{"compound": "monoclinic Li4AlAsO6", "space_group": "C2", "method": "r²SCAN", "convex hull distance ΔE_hull [meV/atom]": 60, "cohesive energy of the solid [eV/atom]": 4.80, "ρ [g/cm^3]": 3.84}
{"compound": "tetragonal Cs2CaGeI6", "space_group": "P4/mmm", "method": "HSE", "computed minimum direct band gap [eV]": 1.61, "computed E_g^SOC [eV]": 1.37, "computed smallest same-k valence-to-conduction gap with SOC [eV]": 1.40}
{"compound": "triclinic C10H10N4O8U", "space_group": "P-1", "method": "r²SCAN+rVV10", "number of 2p electrons per oxygen atom in filled states": 4.6, "mean energy of the filled oxygen 2p states measured from the valence band edge [eV]": -2.96, "number of 2p electrons per nitrogen atom in filled states": 3.5, "mean energy of the filled nitrogen 2p states measured from the valence band edge [eV]": -4.00, "number of 1s electrons per hydrogen atom in filled states": 0.6, "mean energy of the filled hydrogen 1s states measured from the valence band edge [eV]": -5.91}
{"compound": "tetragonal Hg2AuInS4", "space_group": "I-42m", "method": "r²SCAN+rVV10", "interband imaginary permittivity ε″ at 3 eV": 4.7, "interband imaginary permittivity ε″ at 5 eV": 5.7}
{"compound": "orthorhombic BaAl4O7", "space_group": "Pmn2_1", "system": "K(Ba)", "method": "r²SCAN with HSE06 band edges", "remark": "further charges may be stable", "zero-phonon line for electron capture in charge state 0 [eV]": 4.34, "relaxation energy for electron capture in charge state 0 [eV]": 1.40, "mean phonon energy ħω for electron capture at q = 0 [meV]": 72, "classical energy barrier to non-radiative electron capture by the defect in charge state 0 [eV]": 1.55, "luminescence peak if a centre of charge 0 captures an electron radiatively [eV]": 2.94, "300 K emission peak width (FWHM) for capture of a CBM electron by the 0 charge state [eV]": 0.79}
{"compound": "Y5InAl2", "space_group": "I4/mcm", "method": "r²SCAN", "volume scaling exponent of the magnetic moment": 0.83, "bulk modulus (K) [GPa]": 55.5}
{"compound": "rhombohedral Zn3InGaO6", "space_group": "R3m", "system": "Vac(Zn), site 3a at 0 0 0.12, in the growth that favours it most", "method": "r²SCAN with HSE06 band edges", "formation energy at the VBM for charge state +4 [eV]": 3.09, "formation energy at the VBM for charge state +2 [eV]": 3.03, "formation energy at the VBM for charge state +1 [eV]": 3.77}
{"compound": "tetragonal TiV2MoO10", "space_group": "P4", "system": "neutral Va(O) (next to 1 Mo and 1 V), 28-atom cell", "method": "DD-PBE0", "computed highest occupied to lowest unoccupied eigenvalue gap [eV]": 1.119, "M_tot per cell [μ_B]": 2}
{"compound": "hexagonal CdS (10-10)/cubic PbSe (100) junction", "method": "r²SCAN+rVV10", "ideal work of separation [J/m2]": 0.48, "closest atomic contact across the interface [Å]": 2.78, "interface dipole barrier [eV]": 0.64}
{"compound": "tetragonal MoPt12In3", "space_group": "P4/mmm", "method": "r²SCAN", "magnon energy bandwidth [meV]": 288}
{"compound": "Li2ScGaSe4", "space_group": "I-4", "method": "vdW-DF3-opt1", "lowest optical phonon frequency at Γ (imaginary shown as negative) [1/cm]": 62.17}
{"compound": "orthorhombic carborundum", "space_group": "Imm2", "method": "evGW0@r²SCAN", "computed E_g [eV]": 1.37, "measured": "SiC (P63mc): band gap = 3.33 eV (optical)"}
{"compound": "ilmenite-type magnesium metagermanate", "method": "r²SCAN", "stiffness coefficient c15 [GPa]": 15.9}
{"compound": "amorphous germanium-arsenic-selenium (7 at.% Ge, 31 at.% As and 62 at.% Se)", "method": "r²SCAN with HSE06's shift", "remark": "a learned potential made the glass; this method failed a lab check: Tauc gap, between like materials", "computed Tauc optical gap [eV]": 1.730}
{"compound": "Rb2CdNp2Se6", "space_group": "C2/m", "method": "r²SCAN+rVV10 shifted to the HSE06 gap", "computed offset of the absorption onset above the band gap [eV]": 0.23, "optical absorption edge at 10 μm⁻¹ (direct transitions only) [eV]": 2.67, "coefficient of direct absorption for 589 nm light [per μm]": 0.33, "ideal solar conversion efficiency of a 0.5 micron thick PV cell without phonon-assisted absorption [%]": 16.1}
{"compound": "rhombohedral Rb10Ag3O4", "space_group": "R-3m", "method": "r²SCAN+rVV10", "bulk modulus B_0 [GPa]": 21}